Formula & Space group & System & Functional & Remark & Result & lab value \\
\hline
K$_2$PO$_3$F & Pnma, #62 & - & r2SCAN & - & mean Bader basin volume (K) 19.5 Å³; mean Bader basin volume (P) 3.0 Å³; mean Bader basin volume (O) 18.4 Å³; mean Bader basin volume (F) 15.8 Å³ & - \\
film of Ta$_3$B$_4$ on Ge (111) & - & - & r2SCAN with HSE06 band edges & this method failed its lab check & electron barrier 0.74 eV; hole barrier -0.09 eV & - \\
ReOs$_3$ & P6$_3$/mmc, #194 & - & r2SCAN & - & colour CIELAB (L*) 77; colour CIELAB (a*) 1; colour CIELAB (b*) -7; colour CIELAB (C*) 7 & - \\
RhIr$_2$ & P$\bar{3}$m1, #164 & - & r2SCAN & - & density 19.21 g/cm³; energy above competing phases 10 meV/atom; cohesive energy 6.58 eV/atom; states at Fermi level 0.92 per eV per atom & - \\
monoclinic ZrO$_2$ & P2$_1$/c, #14 & Ga$_{\mathrm{Zr}}$-N$_{\mathrm{O}}$ complex & r2SCAN & - & binding energy (positive if they attract) (Ga_Zr(-1) + N_O(+5) → Ga_Zr–N_O(+4)) 2.58 eV; binding energy (positive if they attract) (Ga_Zr(-1) + N_O(+4) → Ga_Zr–N_O(+3)) 2.53 eV; binding energy (positive if they attract) (Ga_Zr(-1) + N_O(-1) → Ga_Zr–N_O(-2)) -0.07 eV & - \\
tetragonal SrSnO$_3$ & I4/mcm, #140 & point defect Sn$_{\mathrm{i}}$ & r2SCAN with HSE06 band edges & further charges may be stable & emission width at 300 K (hole capture at charge +2) 0.61 eV & - \\
Te$_2$O$_3$F$_2$ & P$\bar{1}$, #2 & point defect S$_{\mathrm{F}}$, 2i site at (0.18, 0.46, 0.71) & r2SCAN+rVV10 with HSE06 band edges & further charges may be stable & zero phonon line (electron capture at charge 0) 2.87 eV; relaxation energy (electron capture at charge 0) 0.84 eV; mean phonon energy (electron capture at charge 0) 53 meV; lower bound on the Huang Rhys factor (electron capture at charge 0) 15.9; emission peak if radiative (electron capture at charge 0) 2.03 eV & - \\
CsIn$_2$PuI$_6$ & P1, #1 & - & r2SCAN+rVV10 & - & energy of formation -1.09 eV per atom & - \\
Cu$_3$Se$_2$ & R32, #155 & pressure: 12 GPa & PBEsol & - & density of states within about 0.2 eV of the Fermi level 0.753 states/eV per atom & - \\
α-Ga4GeO8 & C2/m & Cr on Ga's site, site 4i at 0.24 0 0.64 & HSE06 & - & zero phonon line (electron capture at charge +1) 3.10 eV; relaxation energy (electron capture at charge +1) 0.97 eV; mean phonon energy (electron capture at charge +1) 87 meV; lower bound on the Huang Rhys factor (electron capture at charge +1) 11.2; classical barrier to nonradiative capture (electron capture at charge +1) 1.16 eV; emission peak if radiative (electron capture at charge +1) 2.13 eV & - \\
BaMn$_2$O$_8$ & P$\bar{3}$m1, #164 & - & HSE06+D3(BJ) & - & calculated smallest direct gap 2.996 eV; hole mass (harmonic mean over directions) 2.947 m_e & - \\
UNbO$_5$ & Pbcm, #57 & - & HSE06 & - & calculated band gap 3.14 eV & - \\
SbGaO$_2$Se & P4mm, #99 & -0.75% biaxial strain parallel to (001) & r2SCAN0 & - & calculated smallest direct gap 3.656 eV; median energy of the optical transitions 6.764 eV & - \\
SrCuScS3 & C2/m & - & r2SCAN shifted to the HSE06 gap & - & refractive index at 589 nm (at 38° from c) 2.75; refractive index at 589 nm (along b) 2.84; refractive index at 589 nm (at 25° from a) 2.86 & - \\
YIr$_2$ & P6$_3$/mmc, #194 & - & r2SCAN & - & width of hyperbolic range 0.00 eV; mean interband ε2 from 800 to 2500 nm 60 & - \\
film of Mo$_5$Si$_3$ (110) [I4/mcm] on GaSe (0001) [P6$_3$/mmc] & - & - & r2SCAN+rVV10 & this method failed a lab check: work of separation & work of separation 0.73 J/m² & - \\
MgZn$_4$Se$_5$ & I$\bar{4}$m2, #119 & -4.5% biaxial strain parallel to (001) & PET-MAD-S 1.6 (machine-learned potential) & - & energy relative to the unstrained cell 24.16 meV/atom; mean in-plane stress, positive in tension -3.843 GPa & - \\
RbBO$_2$ & R$\bar{3}$c, #167 & - & r2SCAN & - & electron mass (in the ab plane) 0.64 m_e; electron mass (along c) 0.41 m_e & - \\
Pd$_6$Pt$_2$Al & P4$_2$/mnm, #136 & - & r2SCAN & - & colour CIELAB (L*) 86; colour CIELAB (a*) 1; colour CIELAB (b*) 4; colour CIELAB (C*) 5 & - \\
Mn(BF$_4$)$_2$ & C2/m, #12 & - & r2SCAN+U+rVV10 & elastically unstable & density 3.12 g/cm³ & - \\
ThO$_2$ & Fm$\bar{3}$m, #225 & free holes & HSE06 with spin–orbit coupling & - & Seebeck coefficient at 600 K (doping 1e+18 per cm³) 846 μV/K; Seebeck coefficient at 600 K (doping 1e+19 per cm³) 648 μV/K; Seebeck coefficient at 600 K (doping 1e+20 per cm³) 450 μV/K; Seebeck coefficient at 600 K (doping 1e+21 per cm³) 256 μV/K & - \\
Ti6RuCu & I4/mmm & - & SCAN+rVV10 & doubtful: the average over energy may be far from the value at the Fermi level itself, and can even change the other way & density of states within about 0.2 eV of the Fermi level 0.964 states/eV per atom & - \\
NbMoNi$_6$ & P$\bar{3}$m1, #164 & 2:2 superlattice & PBEsol & - & energy of formation -0.19 eV per atom & - \\
ZrNb$_3$ & Cmcm, #63 & - & r2SCAN & - & interband ε2 (0.5 eV) 159; interband ε2 (0.75 eV) 86; interband ε2 (1 eV) 44; interband ε2 (1.25 eV) 29; interband ε2 (1.5 eV) 21; interband ε2 (2 eV) 15 & - \\
AgAuZn & P-6m2 & - & r2SCAN & - & plasma frequency 8.58 eV; rms Fermi velocity 13.2 ×10⁵ m/s; resistivity times mean free path 8.96 ×10⁻¹⁶ Ω m²; lowest plasma frequency 7.98 eV; highest plasma frequency 8.87 eV; resistivity times mean free path along best axis 8.67 ×10⁻¹⁶ Ω m² & - \\
Pd$_4$Pt$_3$P$_2$ & P$\bar{1}$, #2 & - & HSE06 & - & calculated band gap with spin-orbit coupling 0.00 eV & - \\
Ti$_2$Pt$_2$GeSi & R3m, #160 & -2.25% strain along the [0001] axis, no transverse cell relaxation & GW (G0W0 from r2SCAN) & - & calculated band gap 1.27 eV & - \\
Mg10Ag3Au3 & P-62m & - & r2SCAN & - & energy of formation -0.34 eV per atom & - \\
Fd-3m MgAl2O4(100) on P4mm BaTiO3(100), fit 2 & - & - & r2SCAN+rVV10 & - & shortest distance across 1.77 Å & - \\
BaLu$_2$NiO$_5$ & Immm, #71 & - & MACE-MPA-0 (machine-learned potential) & - & volume 13.4 Å³ per atom & BaLu2NiO5 (Pnma): volume = 13.13 Å³/atom (diffraction) \\
Ni6P2S & P-62m & - & HSE06 & - & calculated band gap 0.00 eV & - \\
Bi$_2$SnSb$_2$Se$_4$ & P$\bar{3}$m1, #164 & start: HSE06 & G0W0 from HSE06 with spin-orbit coupling & - & margin of the class by G0W0 0.67 eV; inversion energy by G0W0 (negative if inverted) -0.82 eV; lasting inversion energy by G0W0 -0.67 eV & - \\